Computed values

formula & space group & case & method & remark & top optical phonon [cm-1] & experiment \\
\hline
GeLi2MgO4 & Pmn2_1 & - & r2SCAN & without LO-TO splitting & 772 & - \\
BaLaAl2O6 & P4/mmm & - & PET-OMat-S (machine-learned potential) & without LO-TO splitting & 602 & - \\
Hf2S2Se4Ti & P3m1 & -4.5% (0001) biaxial strain, out-of-plane dimension fixed & r2SCAN+D3(BJ) & without LO-TO splitting & 354 & - \\
Al3MoRu4 & P4/mmm & - & PBEsol & without LO-TO splitting & 374 & - \\
TiY4Zn6Zr & C2/m & - & r2SCAN & without LO-TO splitting & 188 & - \\
Ir2RuW & Cmcm & - & PBEsol & without LO-TO splitting & 244 & - \\
Li2GaAlO4 & I-4 & - & r2SCAN & without LO-TO splitting & 736 & - \\
ZrSe3 & Cmcm & - & r2SCAN+rVV10 & without LO-TO splitting & 302 & ZrSe3 (phase not stated): highest zone-centre phonon 302 cm⁻¹ (Ag diatomic Se-Se stretch, Raman) \\
Al2La5Ru3 & I2_13 & - & r2SCAN & without LO-TO splitting & 273 & - \\
B2BaO6Sn & R-3 & - & r2SCAN & without LO-TO splitting & 1240 & - \\
Ba4OS3 & Pmm2 & - & r2SCAN+rVV10 & has imaginary modes; without LO-TO splitting & 270 & - \\
In2STe2 & Imm2 & - & r2SCAN & without LO-TO splitting & 331 & - \\
AsGa3NP & Imm2 & - & PBEsol & without LO-TO splitting & 457 & - \\
wurtzite CdSe & P63mc & -0.5% biaxial strain in the (10-10) plane & r2SCAN & without LO-TO splitting & 186 & - \\
Ti2TaNb3 & P3m1 & - & PBEsol & without LO-TO splitting & 243 & - \\
θ-Al2O3 & C2/m & - & PBEsol & without LO-TO splitting & 816 & Al2O3 (corundum, R-3c): highest zone-centre phonon 751 cm⁻¹ (ceramic, Raman backscattering) \\